Q: What does r2SCAN give for ZnIn6Sn in C2/m, #12?
A: The average atomic basin volume of zinc from Bader analysis is 19.9 Å^3, the average atomic basin volume of indium from Bader analysis is 25.7 Å^3 and the average atomic basin volume of tin from Bader analysis is 29.9 Å^3.

Q: What does r2SCAN + spin-orbit coupling give for C12H16Cl2O3S in P-1, #2?
A: The r2SCAN band gap with spin-orbit coupling is 4.27 eV.

Q: What does r2SCAN give for MgPt6Ga8 in R-3, #148 (remark: metallic, and in good metals electrons carry most of the heat)?
A: The Pugh's ratio B/G is 2.90, the longitudinal wave speed cL is 4.30 km s⁻¹, the shear wave velocity is 2.09 km s⁻¹, the average sound velocity is 2.35 km s⁻¹, the Debye temperature is 275 K and the lower limit of lattice thermal conductivity is 0.73 W/mK.

Q: What does SG4 give for a neutral Se vacancy (next to 4 Pb and 2 Sn) in PbSnSe2 in P-1 (32-atom cell, from the pure elements) (remark: doubtful: it includes the strain energy of another functional's geometry)?
A: The formation energy is 2.11 eV.

Q: What does r2SCAN + spin-orbit coupling give for holes in CdS in R3m?
A: The thermopower S with 1e+18 carriers/cm³ at 600 K is 685 μV K⁻¹, the thermopower S with 1e+19 carriers/cm³ at 600 K is 488 μV K⁻¹, the thermopower S with 1e+20 carriers/cm³ at 600 K is 293 μV K⁻¹ and the thermopower S with 1e+21 carriers/cm³ at 600 K is 118 μV K⁻¹.

Task: estimate the r2SCAN+rVV10 result for Fr2CuO2 in I4/mmm.
Answer: ΔHf -1.10 eV atom⁻¹

Task: estimate the r2SCAN result for Tc2Si in I4/mmm, #139.
Answer: bulk modulus 298 GPa

Q: What does r2SCAN give for Pb2Cu3PdO7 in P2/m?
A: The bulk modulus is 137 GPa.

Q: What does AM05 give for A15 Mo3Si?
A: The average volume per atom is 14.3 Å^3/atom.
Experiment gives it a volume of 14.58 Å³/atom (diffraction).

Task: estimate the r2SCAN result for C15 YIr2.
Answer: average volume per atom 17.9 Å^3/atom
Experiment gives it a volume of 17.58 Å³/atom (diffraction).

Q: What does r2SCAN give for Ru5Rh2Al7 in P2/m, #10?
A: The a-axis lattice constant is 6.671 Å, the cell parameter along the b axis is 2.974 Å and the cell length c is 9.427 Å.

Q: What does r2SCAN give for MgLaPd2 in R-3m?
A: The a-axis lattice constant is 4.535 Å, the cell length c is 14.67 Å, the mass density is 7.168 g/cm³, the mean nearest-neighbour distance is 2.802 Å and the shortest interatomic distance d_min is 2.700 Å.

Q: What does r2SCAN give for PuSn3(110) in Pm-3m, #221 (terminated by half a plane of Sn over PuSn)?
A: The surface energy is 0.78 J m-2.

Task: estimate the r2SCAN+rVV10 result for Ag3AsSe4 in I-42m.
Answer: reflectivity at 450 nm 32 %, reflectivity at 550 nm 28 %, reflectivity at 633 nm 23 % and reflectivity at 650 nm 22 %

Q: What does r2SCAN give for Sn2Pb2SSe3 in P3m1, #156 (3 GPa)?
A: The a-axis lattice constant is 4.967 Å, the cell length c is 11.94 Å, the mass density is 5.992 g/cm³, the mean nearest-neighbour distance is 2.854 Å, the minimum first-shell coordination distance d_min of Pb is 2.868 Å and the distance from lead to the furthest atom in its first coordination sphere is 3.058 Å.

Task: estimate the HSE06 result for beta-Ni2P2O7(010) (terminated by Ni over 2 O, from the bulk band edges).
Answer: surface ionisation energy 7.90 eV

Task: estimate the HSE06+BSE result for CsYS2 in R-3m.
Answer: binding energy of the lowest zero-momentum exciton 0.418 eV, EX (lowest bright state) 3.211 eV and 589 nm refractive index with excitonic contributions included 2.404

Task: estimate the r2SCAN+rVV10 result for R-3m YOF(01-12) on Im-3m Fe(110) (remark: an idealized interface; this method failed its lab check).
Answer: reciprocal of the frozen-ion interface capacitance per unit area -1.0 m²/F and clamped-ion equivalent oxide thickness change ΔEOT -0.3 Å

Task: estimate the HSE06 result for PbC10N2H8Br2 in C2/m, #12.
Answer: calculated bandgap energy 3.02 eV

Q: What does r2SCAN give for Gd4IrCd in F-43m, #216?
A: The magnetisation μ0M is 0.27 T and the electron spin polarisation at εF is -9 %.

Q: What does r2SCAN+rVV10 give for the Ag(110)/NiAl(110) interface?
A: The work of separation is 2.57 J m-2, the minimum atom–atom distance between film and substrate is 2.64 Å and the work function difference (Ag minus NiAl) is -0.668 eV.

Q: What does r2SCAN give for Zr6PdIn in I4/mmm, #139?
A: The n(Zr 4d) per atom summed over filled states is 3.1, the Zr 4d-band center vs. EF (occupied states) is -1.50 eV, the n(Pd 4d) per atom summed over filled states is 9.2, the Pd 4d-band center vs. EF (occupied states) is -3.29 eV, the n(In 5s) per atom summed over filled states is 1.2 and the In 5s-band center vs. EF (occupied states) is -6.17 eV.

Q: What does HSE06 give for Ti on Hf's site in amorphous La2Hf2O7 (mean over sites) (remark: this method missed its lab check; a learned potential made the glass; only 3 of 6 sites gave a value)?
A: The ε_vert(-2→-1) − E_VBM is 3.86 eV and the vertical CTL (-2 → -1) depth from the CBM is 1.52 eV.

Q: What does r2SCAN give for CrNi2Ga2 in P4/nmm, #129?
A: The largest site-resolved magnetic moment is 2.81 μ_B, the magnetisation μ0M is 0.01 T and the Fermi-level spin polarization magnitude is 1 %.